Computed values

We ran r²SCAN on Ba4AuIn (C2/c) and found that its Fermi-level density of states is 0.91 per eV per atom.
When the S vacancy (VS) in K3 Pa1 S6 Sn2 (C2/m, no. 12) (site 4i at 0.26 0 0.71) is calculated with DD-RSH-CAM, the (2+/+) level relative to the valence band maximum is 0.62 eV and the (2+/+) level's depth below the conduction band minimum is 2.03 eV.
We ran GGA-PBEsol on Co2 Mn1 Sn1 (Fm-3m, no. 225) (-3% uniaxial strain along [110]) and found that its magnetic moment per atom is 1.3 μB per atom. Measurements on unstrained Co2 Mn1 Sn1 (Fm-3m) find a saturation moment per atom of 1.27 μB (saturation magnetisation).
When Cu2 Li3 O4 (C2/m, no. 12) is calculated with r²SCAN, the B0 is 73 GPa.
We ran GGA-PBEsol on Bi1 In2 Ni3 (P63/mmc, no. 194) and found that its DOS within ~0.4 eV of EF is 0.540 states/eV per atom and its configurational energy (P-6m2 ordering taken as zero) is 7.587 meV atom⁻¹.
When calcite-type CrBO3 is calculated with r2SCAN+U, the B0 is 214 GPa.
We ran r²SCAN on N1 Ni1 Ti3 (Cmcm, no. 63) and found that its B0 is 192 GPa.
We ran r2SCAN+U on perovskite GdCrO3 (at 300 K) and found that its 50% quantile of the κL-weighted phonon frequency distribution is 63 cm-1 and its 90% quantile of the κL-weighted phonon frequency distribution is 225 cm-1.
We ran r²SCAN on the 193Ir Mössbauer spectrum of Ir2FeGa (P4/mmm) and found that its δ(Ir) relative to metallic Ir is -0.69 mm/s.
When Fe4 Ir1 Mn1 Si2 (P-4m2, no. 115) is calculated with r²SCAN, the perceptual lightness L* is 79, the redness (a*) is -2, the CIE 1976 b* coordinate is 0.00 and the chroma in the CIE L*a*b* colour space is 2.
We ran r2SCAN+rVV10 on Ca1 Te4 Y2 (P2/m, no. 10) (at 600 K) and found that its cubic force at classical thermal amplitudes (% of harmonic) is 27, its percentage contribution of four-phonon processes to the scattering of heat-carrying phonons is 13 and its percentage of lattice thermal conductivity from wave-like tunnelling is 8.
We ran r²SCAN on a randomly substituted solid solution of Ni3Si0.25Ge0.75 (Pm-3m, no. 221) and found that its volume is 11 Å³ per atom.
We ran r2SCAN+rVV10 on C13H14N4O4 (P-1) and found that its volume is 9 Å³ per atom.
When As14 Ba3 (P21/c, no. 14) is calculated with r2SCAN+rVV10, the calculated minimum direct band gap is 1.44 eV.
We ran r²SCAN on Na2BaSrBi2 (P-4m2) and found that its volume is 41 Å³ per atom.
When the (1 0 1) facet of Cr2 Na2 O7 (P-1, no. 2) (top layer O, then NaO2) is calculated with r²SCAN, the γ_surf is 0.2 J/m^2.
We ran HSEsol on Ga1 In7 P5 Sb3 (R3m, no. 160) (-0.75% biaxial strain in the (0001) plane) and found that its volume is 27 Å³ per atom.
We ran r²SCAN on Ba8 Ca2 Sr1 (C2/m, no. 12) (remark: metallic, and in good metals electrons carry most of the heat) and found that its B/G is 1.82, its speed of longitudinal sound waves is 2.33 km s⁻¹, its speed of sound (transverse waves) is 1.31 km s⁻¹, its Debye-averaged speed of sound is 1.46 km s⁻¹, its Debye temperature is 110 K and its minimum lattice contribution to the thermal conductivity is 0.18 W/m-K.
We ran r²SCAN on La3AsO3 (C2/m) and found that its single-crystal elastic constant C11 is 128 GPa, its single-crystal elastic constant C12 is 59.6 GPa, its single-crystal elastic constant C13 is 69.4 GPa, its single-crystal elastic constant C22 is 165 GPa, its single-crystal elastic constant C23 is 63.5 GPa and its single-crystal elastic constant C33 is 119 GPa.
We ran r2SCAN+rVV10 on Ga2 Ti1 Zn1 (P4/mmm, no. 123) and found that its volume is 15 Å³ per atom.
When Np2O4F (C2/m) is calculated with r2SCAN+U, the mean net atomic charge of Np from Bader analysis is 2.70 e, the mean net atomic charge of O from Bader analysis is -1.17 e and the mean net atomic charge of F from Bader analysis is -0.74 e.
When Mg30CdZnO32 (P4/mmm) (at 300 K) is calculated with r²SCAN, the frequency ω at which the normalized cumulative κL of 100 nm grains reaches 50% is 173 cm-1 and the frequency ω at which the normalized cumulative κL of 100 nm grains reaches 90% is 372 cm-1.
We ran r2SCAN+rVV10 on B1 Ge1 Se4 (I41/a, no. 88) and found that its unscreened Drude ħω_p is 3.14 eV, its lowest of the three principal unscreened plasma energies is 0.25 eV, its lowest plasmon energy is 1.42 eV, its width Δ(ħω) of the transparency band above the plasmon is 0.08 eV, its percentage of solar radiation absorbed by an opaque slab is 69 % and its T_vis of a 10 nm film is 80 %.
We ran r²SCAN on Be1 Li2 O4 Si1 (Pc, no. 7) and found that its number of electrons in occupied 3p states per Si atom is 0.9, its centroid of the occupied Si 3p PDOS (E_VBM = 0) is -3.80 eV, its number of electrons in occupied 2p states per O atom is 5.2 and its centroid of the occupied O 2p PDOS (E_VBM = 0) is -2.14 eV.
When the (0 1 0) facet of Au5 Ca2 Zn5 (Pmmm, no. 47) is calculated with r²SCAN, the γ_surf is 1.0 J/m^2.
When Ac1 Ba2 I2 La1 O4 (Cm, no. 8) is calculated with MACE-MPA-0 (machine-learned potential), the volume is 28 Å³ per atom.
We ran r²SCAN on Mg2Si5O12 (C222) (remark: without LO-TO splitting) and found that its maximum zone-center phonon frequency (no LO-TO splitting) is 1216 cm-1.
When a Co substitutional on Rh (CoRh) in In1 Mg3 Rh3 (R-3m, no. 166) (16.7% Co) is calculated with HSE, the DOS within ~0.4 eV of EF is 0.261 states/eV per atom.
We ran BEEF-vdW on a N substitutional on S (NS) (next to 3 Mo) in Mo3 S2 Se6 Ti1 (Cm, no. 8) (1 in 4) (remark: doubtful: it includes the strain energy of another functional's geometry) and found that its energy of substitution is 1.8 eV.
We ran r²SCAN on In2 N1 Sr6 (Fm-3m, no. 225) and found that its single-crystal elastic constant C11 is 39.1 GPa, its single-crystal elastic constant C12 is 19.9 GPa and its single-crystal elastic constant C44 is 24.2 GPa.
We ran r²SCAN on Ta3Co4B7 (Cmcm) and found that its bulk resistivity times mean free path along the axis where the product is largest is 29.5 ×10⁻¹⁶ Ω m² and its spin polarisation of the current is 3 %.
We ran B1WC on As1 Ga3 P2 (Imm2, no. 44) (on the lattice of Al3P2As) and found that its calculated band-gap energy is 2.1 eV.